| Formula | Space group | System | Theory | Result | expt. |
|---|---|---|---|---|---|
| RbBe2(BO3)F2 | R32, rhombohedral | - | HSE06 | calculated minimum direct band gap 7.95 eV | optical gap = 8.18 eV (UV absorption edge) |
| Ho2O2(SO4) | C2/c | at 600 K | r²SCAN | median group velocity vg of the heat carriers in the direction of maximum thermal conductivity 1.8 km/s; median phonon lifetime (heat-carrying modes, κ_max direction) 2.1 ps | - |
| Ba2S3 | I41md | electrons | r2SCAN + spin-orbit coupling | absolute Seebeck coefficient S(T = 900 K) at doping level N = 1e+18 cm⁻³ -768 μV K⁻¹; absolute Seebeck coefficient S(T = 900 K) at doping level N = 1e+19 cm⁻³ -569 μV K⁻¹; absolute Seebeck coefficient S(T = 900 K) at doping level N = 1e+20 cm⁻³ -370 μV K⁻¹; absolute Seebeck coefficient S(T = 900 K) at doping level N = 1e+21 cm⁻³ -166 μV K⁻¹ | - |
| AgRhTeO6 | P-31c | - | r²SCAN | modulus of rigidity 24.1 GPa; elastic modulus 66.5 GPa; Poisson's ratio σ 0.38; calculated density 6.50 g/cm^3; K 75.7 GPa; universal anisotropic index 13 | - |